Calculated properties

HfIr3(100)/body-centered cubic W(100) stack, coincidence cell 3
functional: r2SCAN+rVV10
work per unit area to separate the interface into two free surfaces: 6.08 J/m²
shortest nearest-neighbor distance across the interface: 2.43 Å
work function difference (HfIr3 minus W): 0.664 eV

Zr(10-10)/Cu2MgSiSe4(110) stack
functional: r2SCAN+rVV10
shortest nearest-neighbor distance across the interface: 2.65 Å
interface dipole Δ: -0.54 eV

Sr2TmBiO6 [R-3, rhombohedral]
functional: r2SCAN shifted to the HSE06 gap
remark: 4f levels left out
direct absorption edge (α = 1 μm⁻¹): 4.20 eV
computed absorption onset energy minus bandgap: 0.37 eV
direct absorption edge (α = 10 μm⁻¹): 4.48 eV
direct contribution to the absorption coefficient at 589 nm: 0.00 per μm
η_max of an ideal 0.5 μm thick solar cell (direct transitions only): 0.0 %

SrCaNF [R3m, rhombohedral], missing nitrogen atom (v_N)
functional: r2SCAN with HSE06 band edges
remark: further charges may be stable
0–0 transition energy for hole capture starting from charge state +1: 1.53 eV
relaxation energy for hole capture in charge state +1: 0.58 eV
mean phonon energy ħω for hole capture at q = +1: 40 meV
lower-bound estimate of the Huang–Rhys parameter S for hole trapping in charge state +1: 14.5
classical hole capture barrier (q = +1): 0.40 eV
peak emission energy Eem for hole capture at charge +1 (if radiative): 0.96 eV

Ge3Si11 [R3m, rhombohedral], +2.4% uniaxial strain along [1-100]
functional: r²SCAN
lowest q = 0 optical phonon frequency ν_opt (minus sign if imaginary): 55.56 cm-1

ordered Zr0.5Ti0.5N [R-3m, rhombohedral]
functional: linear response in r2SCAN
λ: 0.823

bilayer LuSe3
functional: r2SCAN+rVV10
remark: this method failed a lab check: work of separation
energy per unit area required to separate the layers: 0.385 J/m²

ordered Sn0.25Ge0.5Si0.25 [I-42d, tetragonal], holes
functional: HSE06 with spin–orbit coupling
Seebeck coefficient at 300 K and a carrier concentration of 1e+18 cm⁻³: 403 μV/K
Seebeck coefficient at 300 K and a carrier concentration of 1e+19 cm⁻³: 219 μV/K
Seebeck coefficient at 300 K and a carrier concentration of 1e+20 cm⁻³: 93 μV/K
Seebeck coefficient at 300 K and a carrier concentration of 1e+21 cm⁻³: 31 μV/K

CaCo2SiP [I4mm]
functional: r²SCAN
EFG Vzz (Ca): -1.33 ×10²¹ V/m²
EFG asymmetry parameter η at the Ca site: 0.13
unsigned quadrupole coupling constant (QCC) of Ca: 1.31 MHz
position of the highest-frequency peak in the calcium NQR spectrum: 0.280 MHz
EFG Vzz (Co): -2.71 ×10²¹ V/m²
EFG asymmetry parameter η at the Co site: 0.62

CuInBr4 [C2/m, monoclinic], -2.4% biaxial strain in the (100) plane
functional: PET-MAD-S 1.6+D3(BJ) (machine-learned potential)
average volume per atom: 25.5 A^3/atom

La2MgGeO6 [R-3], (10-14) surface, ending in O over O and La2MgGeO2
functional: r²SCAN
outward relaxation of surface O atoms relative to the slab center: -0.24 Å

Ca5FeO6 [C2/m]
functional: r2SCAN+U
effective mass of holes in the b direction: 12 m_0
hole effective mass along [100]: 41 m_0

Ti2GaC MAX phase [P63/mmc, hexagonal]
functional: r²SCAN
shear modulus of elasticity: 119 GPa
Young's modulus (Y): 283 GPa

ordered Mg0.25Hg0.5Zn0.25Te [I-4, tetragonal]
functional: LDA
remark: doubtful: it includes the strain energy of another functional's geometry
E_form: -0.38 eV atom⁻¹

VS2 [R-3m], +1.6% biaxial strain in the (0001) plane
functional: TM
density of states N(E) averaged over approximately EF ± 0.2 eV: 0.429 states/eV per atom
average vF: 3.347 10⁵ m/s
degree of spin polarisation around EF: 0.86 %
largest local spin magnetic moment μ_spin: 0.711 Bohr magnetons

CsPO2F2 (cesium difluorophosphate) [Pnma, orthorhombic]
functional: HSE
computed energy band gap: 7.25 eV

ZnGaON [Pmc21], at 600 K
functional: r²SCAN
lattice thermal conductivity κL in the a direction: 18 W m⁻¹ K⁻¹
κ_lat (b axis): 15 W m⁻¹ K⁻¹
κph ∥ c: 17 W m⁻¹ K⁻¹

CaCu3Rh4O12 [Im-3, cubic]
functional: r²SCAN
volume magnetization μ0M: 0.058 T
spin polarization at the Fermi level: -98 %

PdAuIn4 [P4/mmm, tetragonal]
functional: GGA-PBEsol
remark: without LO-TO splitting
highest Γ-point phonon frequency: 168 cm-1

Eu2GeO4(CO3) [P-1]
functional: r²SCAN
energy above the convex hull: 0.0 meV atom⁻¹
E_coh per atom: 5.68 eV atom⁻¹
crystal density: 6.02 g cm⁻³

ordered In2Si0.5Ge1.5O7 [R-3m, rhombohedral]
functional: GGA-PBEsol
lowest q = 0 optical phonon frequency ν_opt (minus sign if imaginary): -41.60 cm-1
mean high-frequency relative permittivity: 4.701
mean long-wavelength refractive index: 2.168
linear birefringence (e-ray index minus o-ray index): 0.022

FrAs2Se4 [P-1, triclinic]
functional: r2SCAN+rVV10
EFG Vzz (Fr): -12.3 ×10²¹ V/m²
EFG asymmetry parameter η at the Fr site: 0.13

Cd2HgMnS4 [R3m, rhombohedral]
functional: GGA-PBEsol
remark: not the ground state
average volume per atom: 23.9 A^3/atom

ω-Ta [P6/mmm]
functional: r²SCAN
average volume per atom: 18.4 A^3/atom
measured: Ta (P-421m): volume = 18.34 Å³/atom (diffraction)

β-barium metaphosphate
functional: r²SCAN
remark: signs depend on the cell's orientation
linear electrooptic coefficient r63 (electronic only): -0.04 pm/V
linear electrooptic coefficient r52 (electronic only): -0.04 pm/V
linear electrooptic coefficient r41 (electronic only): -0.04 pm/V

Sc5Co2Te [Fmmm, orthorhombic]
functional: HSE
density of states N(E) averaged over approximately EF ± 0.4 eV: 0.595 states/eV per atom

HfZrTiNi3PdAs4 [Pm, monoclinic]
functional: r²SCAN
average QTAIM charge of Hf: 1.66 e
average QTAIM charge of Zr: 1.63 e
average QTAIM charge of Ti: 1.47 e
average QTAIM charge of Ni: -0.18 e
average QTAIM charge of Pd: -0.58 e
average QTAIM charge of As: -0.91 e

ZrMo2SnS8 [P2/m, monoclinic], at 4 GPa
functional: LDA
average volume per atom: 17.5 A^3/atom

LaSeCl [Pnma], at 300 K
functional: r2SCAN+rVV10
median MFP of heat-carrying phonons: 15 nm
median speed of heat-carrying phonons: 2.2 km s⁻¹
median phonon scattering time for heat-carrying modes: 6.5 ps

Cu7Ag3 [P4/mmm, tetragonal]
functional: r²SCAN
interband part of Im ε(ω) at a photon energy of 0.5 eV: 22
interband part of Im ε(ω) at a photon energy of 0.75 eV: 12
interband part of Im ε(ω) at a photon energy of 1 eV: 8.3
interband part of Im ε(ω) at a photon energy of 1.25 eV: 3.6
interband part of Im ε(ω) at a photon energy of 1.5 eV: 2.6
interband part of Im ε(ω) at a photon energy of 2 eV: 5.3

MgSc4AgZn2 [R-3m, rhombohedral], (11-20)-oriented surface, 11.9 Å film
functional: r²SCAN
average distance from each atom to its closest neighbor: 2.857 Å
film thickness t from the outermost nuclear positions: 10.32 Å
minimum nearest-neighbour distance: 2.760 Å

Ba2ScHO3 [I4mm, tetragonal]
functional: r²SCAN
remark: without LO-TO splitting
highest Γ-point phonon frequency: 895 cm-1